Computed values

At the r²SCAN level, monoclinic Cd₃Zn₃S₂Se₄ in Cm shows an E_f of -0.81 eV per atom. According to r2SCAN+rVV10, rhombohedral tin sesquiselenide (Sn₂Se₃) in R3̄m has an E_f of -0.43 eV per atom. According to r2SCAN+U, triclinic SrCoO₂F in P1̄ (non-spin-polarized) has an E_f of -2.49 eV per atom. When SrI2 (Pbca) is measured, the formation enthalpy is -136.1 kcal/mol (298 K). According to r2SCAN+rVV10, orthorhombic strontium iodide (SrI₂) in Pbca has an E_f of -1.94 eV per atom. At the r²SCAN level, tetragonal In₈Se in I4/mmm shows an E_f of -0.05 eV per atom. According to r2SCAN+rVV10, NaSn3P3 in Pmc21 has an E_f of -0.21 eV per atom. When OsO4 (C2/c) is measured, the formation enthalpy is -393.9 kJ/mol (298 K). According to BEEF-vdW, monoclinic osmium tetroxide (OsO₄) in C2/c has an E_f of -1.05 eV per atom. According to r²SCAN, monoclinic ordered Cs₀.₅Li₀.₅F in C2/c has an E_f of -3.02 eV per atom. According to PET-MAD-S 1.6 (machine-learned potential), Na5AuBr2Cl2 in C2/m has an E_f of -1.61 eV per atom. In the lab, WOCl4 (I4) shows a formation enthalpy of -671 kJ/mol (298 K). At the r2SCAN+rVV10 level, tetragonal tungsten oxytetrachloride (WOCl₄) in I4 shows an E_f of -1.44 eV per atom. According to r²SCAN, orthorhombic TaNiVS₄ in Imma has an E_f of -1.03 eV per atom. At the r²SCAN level, trigonal Ba₃MgPu₂O₉ in P3̄m1 shows an E_f of -3.13 eV per atom. According to BEEF-vdW, Ti3Pd5 in P4/mmm has an E_f of -0.56 eV per atom. According to MACE-MPA-0 (machine-learned potential), Lu3Ru2Pt in P4/mmm has an E_f of -0.79 eV per atom. According to r²SCAN, monoclinic K₂Li₂P₂O₇ in C2/c has an E_f of -2.52 eV per atom. According to HSE, orthorhombic Cu₂GeTeS₂ in Imm2 has an E_f of -0.35 eV per atom. In the lab, KSb (P21/c) shows a formation enthalpy of -83 kJ/mol (298 K, thermochemical tables). According to r2SCAN+rVV10, monoclinic KSb in P2₁/c has an E_f of -0.57 eV per atom. According to r²SCAN, trigonal SnSi₅ in P3̄m1 has an E_f of 0.10 eV per atom. According to MACE-MPA-0+D3(BJ) (machine-learned potential), monoclinic C₁₀H₂₄N₂O₄ in C2/m has an E_f of -0.56 eV per atom. According to DFT-LDA, Sc4As3S in Cmmm (remark: doubtful: it includes the strain energy of another functional's geometry) has an E_f of -1.64 eV per atom. At the r²SCAN level, Ce2OsPt3Si4 in P-4m2 shows an E_f of -1.10 eV per atom. According to HSE, cubic NbIrSi in F4̄3m has an E_f of -0.95 eV per atom. According to r²SCAN, hexagonal MgFe₃B₂ in P6₄22 has an E_f of -0.15 eV per atom. Measurements on InSe (phase not stated) find a formation enthalpy of -118 kJ/mol (298.15 K). According to rev-vdW-DF2, epsilon-indium monoselenide has an E_f of -0.49 eV per atom.